DFT results

According to r²SCAN, orthorhombic BaNiZrS3 (barium nickel zirconium sulfide) in Cmcm, no. 63 has a V/N of 20.7 Å3/atom.

At the r2SCAN+rVV10 level, C32H28Cu2N4O12 in P-1 shows a V/N of 9.4 Å3/atom.

At the PBEsol level, tetragonal CoIn intermetallic in P4/nmm, no. 129 shows a V/N of 18.0 Å3/atom.

According to PBEsol, monoclinic InFeGaF6 (indium iron gallium fluoride) in C2, no. 5 (spins parallel) has a V/N of 16.1 Å3/atom.

According to HSE03, orthorhombic Sr2Pd2Ag intermetallic in Immm, no. 71 has a V/N of 25.0 Å3/atom.

According to AM05, monoclinic KCu4AsS4 in P2_1, no. 4 has a V/N of 18.9 Å3/atom. In experiments on KCu4AsS4 (P21), the volume is 19.65 Å³/atom (293 K, diffraction).

At the r2SCAN+rVV10 level, K3Ac2NpTe6 in C2/m shows a V/N of 39.5 Å3/atom.

At the r2SCAN+U level, Cs3NpF7 in Cm shows a V/N of 24.5 Å3/atom.

At the r2SCAN+U level, CoTaWO6 in P42nm shows a V/N of 11.3 Å3/atom.

According to HSE06, Ti3VIn2 in P4/mmm (at 10 GPa) has a V/N of 16.3 Å3/atom.

According to r2SCAN+rVV10, CaYPS in R3m has a V/N of 23.1 Å3/atom.

According to HSE06, beta-CuCNS in P6_3mc, no. 186 (-3% uniaxial strain along [11-20]) has a V/N of 17.7 Å3/atom. In the lab, unstrained CuCNS (Pbca) shows a volume of 16.53 Å³/atom (diffraction).

According to TM, rhombohedral Ta2NbWO6 (tantalum niobium tungsten oxide) in R3, no. 146 has a V/N of 11.3 Å3/atom.

At the r²SCAN level, orthorhombic Hg2V2O7 (mercury vanadium oxide) in Pnma, no. 62 shows a V/N of 12.8 Å3/atom. As measured, it has a volume of 12.73 Å³/atom (diffraction).

According to optPBE-vdW, epsilon-Fe2N-type V2C has a V/N of 11.0 Å3/atom. In the lab, V2C (Pbcn) shows a volume of 10.99 Å³/atom (diffraction).

According to r2SCAN+rVV10, monoclinic C3H8ClNO2 in P2_1/c, no. 14 has a V/N of 9.2 Å3/atom. Measurements on it find a volume of 9.75 Å³/atom (173 K, diffraction).

At the r²SCAN level, cubic ScCo2In intermetallic in Fm-3m, no. 225 shows a V/N of 15.4 Å3/atom.

At the r²SCAN level, tetragonal ScZrInAl intermetallic in P4mm, no. 99 shows a V/N of 20.6 Å3/atom.

According to r²SCAN, orthorhombic Ca2Pt2Ga intermetallic in Immm, no. 71 has a V/N of 21.1 Å3/atom.

At the r²SCAN level, monoclinic K2Li2ZrO4 (potassium lithium zirconium oxide) in C2/m, no. 12 shows a V/N of 12.9 Å3/atom.

According to WC, trigonal TiZn2 intermetallic in P-3m1, no. 164 has a V/N of 14.4 Å3/atom. In experiments on TiZn2 (P63/mmc), the volume is 15.19 Å³/atom (diffraction).

At the HSE06 level, TaTiN2 in P31m shows a V/N of 10.8 Å3/atom.

According to HSE06, hexagonal Al2CuAgO4 (aluminum copper silver oxide) in P-6m2, no. 187 has a V/N of 10.5 Å3/atom.

At the MACE-MPA-0 (machine-learned potential) level, rhombohedral Al6Si5 (aluminum silicide) in R-3c, no. 167 (-1.6% biaxial strain in the (0001) plane) shows a V/N of 19.0 Å3/atom.